Simulation summary

cubic lithium nickel palladium silicide (LiNiPdSi) [F4̄3m] | DFT-r2SCAN | ρ: 7.13 g/cm³ | decomposition energy ΔE_d (compound minus competing phases): 43 meV atom⁻¹ | atomization energy per atom: 4.29 eV atom⁻¹ | density of states at the Fermi energy: 0.47 per eV per atom
apatite-type Pb₅V₃O₁₂Cl | r2SCAN+rVV10 | formation energy from the elements: -2.09 eV atom⁻¹
rock-salt BaSe [Fm-3m], -1% uniaxial strain along [111] | PBE0 | computed energy gap: 3.49 eV [measured: unstrained BaSe (NaCl type, Fm-3m): band gap = 3.42 eV (single crystal, 2 K, indirect, X conduction band to Γ valence band)]
tetragonal yttrium niobate [P4̄m2], under an applied pressure of 4 GPa | DFT-r2SCAN (remark: doubtful) | directional harmonic mean hole mass ⟨1/m_h*⟩⁻¹: 1.329 m₀
α-tin monoxide, 2D form, number of layers: 1 | rev-vdW-DF2 | energy of cleavage: 0.41 J m⁻²
RbAgCl3 [I4/mmm] | HSEsol | formation energy from the elements: -1.13 eV atom⁻¹
cubic LiLa₂Rh intermetallic [Fm3̄m] | r2SCAN+rVV10 | ρ: 6.64 g/cm³ | decomposition energy ΔE_d (compound minus competing phases): 138 meV atom⁻¹ | atomization energy per atom: 4.28 eV atom⁻¹ | density of states at the Fermi energy: 0.73 per eV per atom
wolframite-type ScNbO4 [P2/c] | DFT-r2SCAN | computed smallest direct gap: 4.04 eV [measured: band gap = 4.8 eV (monoclinic wolframite-type, powder, UV-vis diffuse reflectance)]
post-perovskite CaPtO₃ | a calculation of effective masses (r2SCAN on HSE06's structure, without spin-orbit coupling) | hole effective mass in the lightest direction: 1.02 m₀ | highest hole effective mass in any crystal direction: 23.88 m₀ | splitting between the top two valence bands at the VBM: 0.30 eV | minimum CB to CB+1 separation ΔE_min around the CBM: 0.00 eV | smallest energy separation to the next band among states near the valence band maximum: 0.15 eV | direction-averaged effective mass of electrons or holes, whichever is heavier (r2SCAN): 2.48 m₀
YAlGe [Cmcm] | DFT-r2SCAN | rms electron velocity at the Fermi level: 7.05 10⁵ m/s
rhombohedral lithium hexafluoroaluminate [R3̄] | DFT-PBEsol | mean atomic volume: 9.4 A^3/atom
cubic aluminum indium antimonide (AlIn₃Sb₄) [P4̄3m] | DFT (LDA) | computed energy gap: 0.15 eV